[r2SCAN] Ca5Cu2Cd [I4/mcm, #140] (remark: metallic, and in good metals electrons carry most of the heat): B/G = 2.11, longitudinal speed of sound = 3.97 km s⁻¹, transverse elastic wave velocity v_t = 2.14 km s⁻¹, average elastic wave velocity v_m = 2.39 km s⁻¹, Debye characteristic temperature = 232 K, minimum lattice thermal conductivity κ_min = 0.49 W/(m K)
[r2SCAN] Sr3MgSi2O8 [P-3m1, #164]: B/G = 1.59, longitudinal speed of sound = 6.81 km s⁻¹, transverse elastic wave velocity v_t = 3.99 km s⁻¹, average elastic wave velocity v_m = 4.42 km s⁻¹, Debye characteristic temperature = 564 K, minimum lattice thermal conductivity κ_min = 1.5 W/(m K)
[r2SCAN] Y5ZrIr6 [Cmmm] (remark: metallic, and in good metals electrons carry most of the heat): B/G = 3.70, longitudinal speed of sound = 4.10 km s⁻¹, transverse elastic wave velocity v_t = 1.83 km s⁻¹, average elastic wave velocity v_m = 2.06 km s⁻¹, Debye characteristic temperature = 227 K, minimum lattice thermal conductivity κ_min = 0.59 W/(m K)
[r2SCAN] CsK2 [P63/mmc] (remark: metallic, and in good metals electrons carry most of the heat): B/G = 2.15, longitudinal speed of sound = 1.87 km s⁻¹, transverse elastic wave velocity v_t = 1.00 km s⁻¹, average elastic wave velocity v_m = 1.12 km s⁻¹, Debye characteristic temperature = 74 K, minimum lattice thermal conductivity κ_min = 0.11 W/(m K)
[r2SCAN] SrCuGa2 [R-3m, #166] (remark: metallic, and in good metals electrons carry most of the heat): B/G = 1.76, longitudinal speed of sound = 4.29 km s⁻¹, transverse elastic wave velocity v_t = 2.44 km s⁻¹, average elastic wave velocity v_m = 2.71 km s⁻¹, Debye characteristic temperature = 289 K, minimum lattice thermal conductivity κ_min = 0.65 W/(m K)
[r2SCAN] Ca2Mg12Au7 [P-6, #174] (remark: metallic, and in good metals electrons carry most of the heat): B/G = 3.30, longitudinal speed of sound = 3.64 km s⁻¹, transverse elastic wave velocity v_t = 1.69 km s⁻¹, average elastic wave velocity v_m = 1.90 km s⁻¹, Debye characteristic temperature = 205 K, minimum lattice thermal conductivity κ_min = 0.51 W/(m K)
[r²SCAN+rVV10] (C4H4N2)(C6H2O2F4) [P-1, #2]: B/G = 1.99, longitudinal speed of sound = 3.79 km s⁻¹, transverse elastic wave velocity v_t = 2.08 km s⁻¹, average elastic wave velocity v_m = 2.32 km s⁻¹, Debye characteristic temperature = 321 K, minimum lattice thermal conductivity κ_min = 0.96 W/(m K)
[r2SCAN] Hf4GaSnC2 [P-6m2, #187] (remark: metallic, and in good metals electrons carry most of the heat): B/G = 1.42, longitudinal speed of sound = 5.04 km s⁻¹, transverse elastic wave velocity v_t = 3.04 km s⁻¹, average elastic wave velocity v_m = 3.36 km s⁻¹, Debye characteristic temperature = 391 K, minimum lattice thermal conductivity κ_min = 0.95 W/(m K)
[r²SCAN+U] Ba3Mn2V4O14F2 [C2/m]: B/G = 1.90, longitudinal speed of sound = 4.67 km s⁻¹, transverse elastic wave velocity v_t = 2.60 km s⁻¹, average elastic wave velocity v_m = 2.90 km s⁻¹, Debye characteristic temperature = 353 K, minimum lattice thermal conductivity κ_min = 0.92 W/(m K)
[r²SCAN+rVV10] alpha-Mg3Bi2 [P-3m1]: B/G = 2.30, longitudinal speed of sound = 3.36 km s⁻¹, transverse elastic wave velocity v_t = 1.76 km s⁻¹, average elastic wave velocity v_m = 1.97 km s⁻¹, Debye characteristic temperature = 194 K, minimum lattice thermal conductivity κ_min = 0.42 W/(m K) [experimental value: longitudinal speed of sound = 3.12 km/s (polycrystal, resonant ultrasound spectroscopy), transverse speed of sound = 1.52 km/s, Debye temperature = 175 K (single crystal, calorimetric, T^3 term of low-temperature heat capacity)]
[r2SCAN] BaPd2SbP [I4/mmm, #139] (remark: metallic, and in good metals electrons carry most of the heat): B/G = 1.85, longitudinal speed of sound = 4.19 km s⁻¹, transverse elastic wave velocity v_t = 2.35 km s⁻¹, average elastic wave velocity v_m = 2.61 km s⁻¹, Debye characteristic temperature = 277 K, minimum lattice thermal conductivity κ_min = 0.63 W/(m K)
[r2SCAN] Sr2PdPtAl4 [Amm2, #38] (remark: metallic, and in good metals electrons carry most of the heat): B/G = 1.64, longitudinal speed of sound = 4.51 km s⁻¹, transverse elastic wave velocity v_t = 2.62 km s⁻¹, average elastic wave velocity v_m = 2.90 km s⁻¹, Debye characteristic temperature = 307 K, minimum lattice thermal conductivity κ_min = 0.68 W/(m K)
[r2SCAN] Sc4Co2RuSn [R-3m, #166] (remark: metallic, and in good metals electrons carry most of the heat): B/G = 1.77, longitudinal speed of sound = 5.38 km s⁻¹, transverse elastic wave velocity v_t = 3.05 km s⁻¹, average elastic wave velocity v_m = 3.40 km s⁻¹, Debye characteristic temperature = 387 K, minimum lattice thermal conductivity κ_min = 0.94 W/(m K)
[r2SCAN] Ba3Al2GeSi [Imm2, #44] (remark: metallic, and in good metals electrons carry most of the heat): B/G = 1.61, longitudinal speed of sound = 3.99 km s⁻¹, transverse elastic wave velocity v_t = 2.33 km s⁻¹, average elastic wave velocity v_m = 2.58 km s⁻¹, Debye characteristic temperature = 243 K, minimum lattice thermal conductivity κ_min = 0.48 W/(m K)
[r2SCAN] FePt2Zn [P4/mmm, #123] (remark: metallic, and in good metals electrons carry most of the heat): B/G = 2.49, longitudinal speed of sound = 4.58 km s⁻¹, transverse elastic wave velocity v_t = 2.34 km s⁻¹, average elastic wave velocity v_m = 2.63 km s⁻¹, Debye characteristic temperature = 324 K, minimum lattice thermal conductivity κ_min = 0.89 W/(m K)
[r²SCAN+rVV10] Sr4Ir [Cmce] (remark: metallic, and in good metals electrons carry most of the heat): B/G = 1.70, longitudinal speed of sound = 2.72 km s⁻¹, transverse elastic wave velocity v_t = 1.56 km s⁻¹, average elastic wave velocity v_m = 1.73 km s⁻¹, Debye characteristic temperature = 146 K, minimum lattice thermal conductivity κ_min = 0.26 W/(m K)